Simulation summary

* PrCuAl in P-62m: r2SCAN meta-GGA energy of formation -0.39 eV per atom
* Nb2RuIr5 in Pbam: r2SCAN meta-GGA mean Bader charge (Nb) 1.62 e, mean Bader charge (Ru) -0.15 e, mean Bader charge (Ir) -0.62 e
* Mg₆MnSe₈ in Fm-3m: r2SCAN and HSE06 highest polar longitudinal frequency 306 cm-1
* CaYAuTe₃ in P2₁/m: r2SCAN+rVV10 elastic constant (C11) 59.0 GPa, elastic constant (C12) 24.5 GPa, elastic constant (C13) 32.8 GPa, elastic constant (C22) 91.1 GPa, elastic constant (C23) 28.0 GPa, elastic constant (C33) 67.2 GPa
* Tl₄C₂SeS₅ in C2: r2SCANh theoretical smallest direct gap 2.560 eV
* SnGe₃ in P-4m2, dilute solid solution of strontium: r2SCAN meta-GGA (remark: it replaces Ge) heat of solution at saturation 2.65 eV, change of volume 10.6 Å³ per solute atom
* TlUF₅ in P2₁/c: r2SCAN+U energy above hull 7 meV/atom, density 7.77 g/cm³
* LiAgSnCl₄ in Imma: r2SCAN+rVV10 mean Bader basin volume (Li) 3.8 Å³, mean Bader basin volume (Ag) 19.4 Å³, mean Bader basin volume (Sn) 21.5 Å³, mean Bader basin volume (Cl) 31.8 Å³
* Ge3Bi2Te6 in R3m, +1.5% uniaxial strain along [11-20]: r2SCAN+rVV10 lattice constant a 4.242 Å, lattice constant c 64.34 Å, density 6.899 g/cm³, mean distance to the nearest neighbour 2.931 Å, shortest distance from Bi to its first shell of neighbours 3.035 Å, longest distance from Bi to its first shell of neighbours 3.254 Å [measured: unstrained Ge3Bi2Te6 (R3m): density 7.15 g/cm³ (directly measured density); unstrained Ge3Bi2Te6 (R3m): a = 4.273 Å (powder X-ray diffraction)]
* Cu₂AuAsS₄ in I-42m: r2SCAN meta-GGA field gradient's asymmetry (S) 0.14, quadrupole coupling size (S) 29.7 MHz, highest NQR line (S) 14.9 MHz
* La₃RuPt in Pnma, 99Ru Mössbauer spectrum: r2SCAN meta-GGA isomer shift against Ru metal (Ru) 0.02 mm/s, quadrupole coupling (Ru) -0.69 mm/s, field gradient Vzz (Ru) -8.97 ×10²¹ V/m², field gradient's asymmetry (Ru) 0.94
* Sr₂Cu₂ZnO₂S₂ in I4/mmm: r2SCAN meta-GGA vibrational free energy (50 K) 36 meV/atom, vibrational free energy (100 K) 32 meV/atom, vibrational free energy (200 K) 13 meV/atom, vibrational free energy (298 K) -15 meV/atom, vibrational free energy (600 K) -146 meV/atom, vibrational free energy (1000 K) -377 meV/atom
* MoON in P-6m2: r2SCAN meta-GGA spin polarisation of the current, negative for the minority spin 0.00 %, lowest plasma frequency of any direction 6.40 eV, highest plasma frequency of any direction 6.75 eV, resistivity times mean free path 9.2 10⁻¹⁶ Ω m², resistivity times mean free path, along the best axis 7.1 10⁻¹⁶ Ω m², resistivity times mean free path, along the worst axis 10.9 10⁻¹⁶ Ω m²
* Ba₂Mg₆Ge₃ in P31m, silicon atom occupying a germanium lattice site (Si_Ge), 1 in 9: DFT (PBEsol) substitution energy 0.42 eV
* K₂AlInSb₂ in Cm, 1 + 1 superlattice: r2SCAN meta-GGA volume 34.7 Å³ per atom
* ScCr2B6 in P6/mmm: DFT-LDA net moment 0.23 μB per atom
* 2H-MoS₂, light: 405, lifetime: 1, gap: G0W0, bands: semilocal: a photovoltaic cell's simulation (drift-diffusion, with G0W0's gap and AMSET on r2SCAN's bands) cell efficiency under the laser at 405 nm 25.9 %, open-circuit voltage under the laser at 405 nm 0.96 V, short-circuit current per watt under the laser at 405 nm 327 mA/W, fill factor under the laser at 405 nm 83 %
* Sr₂Pd₆As₃ in P-62m: r2SCAN meta-GGA wavelength (dip in reflectance) 510 nm, reflectance (dip in reflectance) 50 %
* amorphous hafnium silicon magnesium oxide (Hf₀.₅₁Si₀.₃₃Mg₀.₁₆O₁.₈₄): r2SCAN+rVV10 (remark: a learned potential made the glass) density 6.318 g/cm³, Young's modulus 113.280 GPa, mean coordination of the cations 5.288, mean bond length 1.979 Å, formation energy -3.362 eV/atom
* NaTl2VCl6 in C2/m: r2SCAN+U+rVV10 electron mass (along b) 4.0 m_e
* C₂₄H₃₀CdN₄O₁₀S₂ in C2: r2SCAN+rVV10 theoretical least direct gap slope with log volume -0.11 eV, hydrostatic bulk modulus 14.9 GPa
* Ca₂Ni₄InSb₃ in P-4m2: r2SCAN meta-GGA volume 19.5 Å³ per atom
* Al₅AsSb₄ in R3m: mBEEF hole mass (harmonic mean over directions) 0.229 m_e
* NaBiTi₂O₆ in C2/m: HSE06 hybrid DFT theoretical smallest direct gap 4.223 eV, hole mass (harmonic mean over directions) 1.173 m_e [measured: Bi0.5Na0.5TiO3 (rhombohedral perovskite, R3c): band gap 3.07 eV (powder, UV-vis absorption)]
* Hg₂P₃Cl (110) in C2/c, P termination above Hg, from the bulk band edges: HSE06 hybrid DFT surface electron affinity 4.16 eV
* Mg₃In₂Cl₈ in C2/m: r2SCAN+rVV10 nearest neighbours (Mg–Cl) 2.47 Å, nearest neighbours (In–Cl) 2.96 Å
* NaInSnO₄ in I-4, on the lattice of NaInGeO4: r2SCAN meta-GGA (remark: without LO-TO splitting) top optical phonon 740 cm⁻¹
* BeCdHgS₃ in P3m1, neutral mercury monovacancy (V_Hg), 24-atom cell, from the pure elements: AM05 (remark: doubtful: it includes the strain energy of another functional's geometry) defect formation energy 2.19 eV
* CdSbI in P2₁/m: rVV10 lattice constant a 5.016 Å, lattice constant b 4.394 Å, lattice constant c 10.99 Å, density 5.081 g/cm³, mean distance to the nearest neighbour 2.857 Å, β of the conventional cell 103.0 °
* eta-carbide-type W₃Co₃N: r2SCAN meta-GGA volume 11.9 Å³ per atom
* K₅Pu₃O₁₂ in P-62m: r2SCAN meta-GGA energy of formation -2.46 eV per atom
* BaHfSi3O9 in P-6c2, F on O's site, site 12l at 0.09 0.41 0.12: HSE06 hybrid DFT transition level above valence band (+1/-1) 5.24 eV, transition level below conduction band (+1/-1) 1.23 eV